First-principles data

Compound  Symmetry  System  Functional  Result  measured
Al4P3N  P-43m  -  PBEsol  mean linear thermal expansion coefficient at 300 K 3.516 10⁻⁶/K; mean Grüneisen parameter at 300 K 0.581; heat capacity at constant pressure at 300 K 158.72 J/(mol K); entropy at 298.15 K 151.84 J/(mol K)  -
chalcopyrite CdGeAs₂  -  -  PET-OMAD-S (machine-learned potential)  lowest optical phonon at the zone centre (negative if imaginary) 39.37 cm⁻¹; mean linear thermal expansion coefficient at 300 K 4.696 10⁻⁶/K; mean Grüneisen parameter at 300 K 0.526; heat capacity at constant pressure at 300 K 94.56 J/(mol K); entropy at 298.15 K 151.56 J/(mol K)  heat capacity = 96 J/(mol K), standard entropy = 164.1 J/(mol K)
rock-salt KBr  Fm-3m  -  LDA  mean linear thermal expansion coefficient at 300 K 31.69 10⁻⁶/K; mean Grüneisen parameter at 300 K 1.549; heat capacity at constant pressure at 300 K 51.00 J/(mol K); entropy at 298.15 K 91.36 J/(mol K)  linear thermal expansion coefficient = 43 10⁻⁶/K (293 to 333 K), Grüneisen parameter = 1.43 (adiabatic decompression), heat capacity = 52.3 J/(mol K) (300 K), standard entropy = 95.9 J/(mol K) (cubic, 298 K)
tetragonal Zr₈MoTc  P4/m, #83  -  PET-OMAD, quasi-harmonic to first order, at constant pressure (on a structure that the potential relaxed and DFT didn't)  heat capacity at constant pressure at 300 K by a learned potential 242 J/(mol K)  -
cubic LiMgPdSn  F4̄3m, #216  -  PBEsol  lowest optical phonon at the zone centre (negative if imaginary) 129.8 cm⁻¹; mean linear thermal expansion coefficient at 300 K 17.24 10⁻⁶/K; mean Grüneisen parameter at 300 K 1.875; heat capacity at constant pressure at 300 K 94.76 J/(mol K); entropy at 298.15 K 128.52 J/(mol K)  -
rhombohedral La₃Ag₃As₄  R3̄m, #166  -  PET-MAD, harmonic, at constant volume, on a structure that the potential relaxed and DFT didn't  harmonic heat capacity at 298 K by a learned potential 243 J/(mol K)  -
orthorhombic LiHgCd₂  Cmcm, #63  -  PBEsol, quasi-harmonic to first order, at constant pressure  heat capacity at constant pressure at 300 K by PBEsol 102.4 J/(mol K)  -
trigonal GaAlPSb  P3m1, #156  -  PBEsol  entropy at 298.15 K 121.36 J/(mol K)  -
Rb2Pd3S4  Fmmm  element: Rb  r2SCAN, harmonic, at constant volume  harmonic heat capacity at 298 K by r2SCAN 207.9 J/(mol K)  -
tetragonal HoPd₅Ge  P4/mmm, #123  -  PBEsol, quasi-harmonic to first order, at constant pressure, with the electrons' part, if any  heat capacity at constant pressure at 300 K by PBEsol 170.8 J/(mol K)  -
vacancy-ordered double perovskite Cs₂PtI₆  -  element: Cs  a learned potential, harmonic, at constant volume, on a structure that the potential relaxed and DFT didn't  harmonic heat capacity at 298 K by a learned potential 220.5 J/(mol K)  -
AlB2-type TbB₂  -  -  PBEsol, harmonic  top of the phonon spectrum by PBEsol 668 cm⁻¹; most imaginary phonon (negative, or 0 if there is none) by PBEsol 0 cm⁻¹; lowest optical phonon at Γ (negative if imaginary) by PBEsol 337 cm⁻¹; harmonic heat capacity at 298 K by PBEsol 54.9 J/(mol K)  -
rock salt BaO  Fm3̄m, #225  -  PET-OMAD-S (machine-learned potential)  mean linear thermal expansion coefficient at 300 K 17.99 10⁻⁶/K; mean Grüneisen parameter at 300 K 2.084; heat capacity at constant pressure at 300 K 48.74 J/(mol K); entropy at 298.15 K 74.96 J/(mol K)  linear thermal expansion coefficient = 17.8 10⁻⁶/K (cubic), Grüneisen parameter = 1.598 (rock salt, 296 K), heat capacity = 47.28 J/(mol K) (rock salt, 298 K), standard entropy = 72.1 J/(mol K) (cubic, 298 K)
orthorhombic Zr₃Sn  Cmcm, #63  -  a learned potential, quasi-harmonic to first order, at constant pressure, on a structure that the potential relaxed and DFT didn't  heat capacity at constant pressure at 300 K by a learned potential 96.8 J/(mol K)  -
SrPmAlO4  I4mm  -  PBEsol, quasi-harmonic to first order, at constant pressure  heat capacity at constant pressure at 300 K by PBEsol 141.4 J/(mol K)  -
tetragonal ZnSnAs₂  P4̄m2, #115  element: Sn  PBEsol, harmonic  ratio of the lowest phonon gap's upper edge to its lower (1 if there is no gap) by PBEsol 1; zero-point energy by PBEsol 28.7 meV per atom; vibrational entropy at 298 K by PBEsol 146.8 J/(mol K); harmonic heat capacity at 298 K by PBEsol 94.4 J/(mol K); mean frequency of Sn's vibrations by PBEsol 131 cm⁻¹; root-mean-square displacement of Sn along one axis at 298 K by PBEsol 0.100 Å  ZnSnAs2 (I-42d): standard entropy = 163.7 J/(mol K), heat capacity = 96.4 J/(mol K)